Task: estimate the r²SCAN result for Er₂FeGa₈ (space group P4/mmm, #123).
Answer: formation energy -0.4 eV atom⁻¹

Task: estimate the r²SCAN result for Mg3AgAu2 (space group P4/mmm).
Answer: formation energy -0.5 eV atom⁻¹

Q: What does r2SCAN+rVV10 give for C₁₁H₁₅N₅S (space group P-1, #2)?
A: The formation energy is -0.1 eV atom⁻¹.

Q: What does GGA-PBEsol give for ZnCdTe₂ (space group Pmc2₁, #26)?
A: The formation energy is -0.4 eV atom⁻¹.

Q: What does GGA-PBEsol give for Mg2STe (space group I-42d)?
A: The formation energy is -1.1 eV atom⁻¹.

Q: What does r²SCAN give for Ca₄PbTe₅ (space group I4/mmm, #139)?
A: The formation energy is -1.6 eV atom⁻¹.

Q: What does r2SCAN+rVV10 give for Ba8Sb4H2O (space group I4/mmm)?
A: The formation energy is -1.4 eV atom⁻¹.

Task: estimate the mBEEF result for LaPtP (space group P-6m2, #187).
Answer: formation energy -1.5 eV atom⁻¹

Q: What does r²SCAN give for Sc4B3Bi (space group Pcca)?
A: The formation energy is -0.7 eV atom⁻¹.

Q: What does r²SCAN give for TlSbO3 (space group P213)?
A: The formation energy is -1.3 eV atom⁻¹.

Q: What does r2SCAN+U give for KCeTiO₄ (space group P4/nmm, #129)?
A: The formation energy is -3.3 eV atom⁻¹.

Task: estimate the r²SCAN result for TlSr3RhO6 (space group R-3c).
Answer: formation energy -2.2 eV atom⁻¹

Task: estimate the r²SCAN result for WMoRu6 (space group P-6m2).
Answer: formation energy -0.1 eV atom⁻¹

Q: What does r²SCAN give for C16 Zr₂Ni (space group I4/mcm, #140)?
A: The formation energy is -0.3 eV atom⁻¹.
In the lab, it shows a formation enthalpy of -93.5 kJ/mol (by direct synthesis calorimetry).

Q: What does HSE give for ZnGaPS (space group Pmn2₁, #31)?
A: The formation energy is -0.7 eV atom⁻¹.

Q: What does r²SCAN give for LaTh₂Mn₃C₆ (space group Amm2, #38)?
A: The formation energy is -0.3 eV atom⁻¹.

Task: estimate the r2SCAN+rVV10 result for RbInAl₂Br₈ (space group R-3, #148).
Answer: formation energy -1.3 eV atom⁻¹

Q: What does HSE give for CuZn2InS4 (space group I-4)?
A: The formation energy is -0.8 eV atom⁻¹.

Q: What does r²SCAN give for RaSrAl₄O₈ (space group Imm2, #44)?
A: The formation energy is -3.3 eV atom⁻¹.

Q: What does SCAN+rVV10 give for K₃YNb₂O₈ (space group P-3m1, #164)?
A: The formation energy is -2.9 eV atom⁻¹.

Task: estimate the r2SCAN+D3(BJ)-ATM result for MgZn₃S₄ (space group Pm, #6).
Answer: formation energy -1.2 eV atom⁻¹

Task: estimate the r²SCAN result for Ba₂Pd₆GaB (space group R-3m, #166).
Answer: formation energy -0.6 eV atom⁻¹

Task: estimate the GGA-PBEsol result for ZrV₂NiSi₂ (space group R-3m, #166).
Answer: formation energy -0.1 eV atom⁻¹

Q: What does r²SCAN give for Cs₂AgF₄ (space group Cmce, #64)?
A: The formation energy is -2.3 eV atom⁻¹.

Task: estimate the rev-vdW-DF2 result for CsZr₄Te₂ (space group Cmcm, #63).
Answer: formation energy -0.6 eV atom⁻¹

Q: What does r²SCAN give for GaSi₅ (space group Pm-3n, #223)?
A: The formation energy is 0.2 eV atom⁻¹.

Task: estimate the r²SCAN result for SrMgZnGe₂ (space group I-4m2, #119).
Answer: formation energy -0.5 eV atom⁻¹

Task: estimate the r²SCAN result for FrNa₂Be₆(BO₃)₅ (space group C2, #5).
Answer: formation energy -2.7 eV atom⁻¹

Task: estimate the r²SCAN result for Mn₃FeN (space group Pm-3m, #221).
Answer: formation energy -0.3 eV atom⁻¹

Task: estimate the r²SCAN result for Y₄O₄Se₃ (space group Amm2, #38).
Answer: formation energy -3.1 eV atom⁻¹

Task: estimate the RPA@r2SCAN result for Pt₂CuAl₃ (space group P-3m1, #164) (remark: doubtful: it includes the strain energy of another functional's geometry).
Answer: formation energy -0.8 eV atom⁻¹

Q: What does PET-OMat-S (machine-learned potential) give for BaSrLa₂Au₈ (space group Immm, #71)?
A: The formation energy is -0.8 eV atom⁻¹.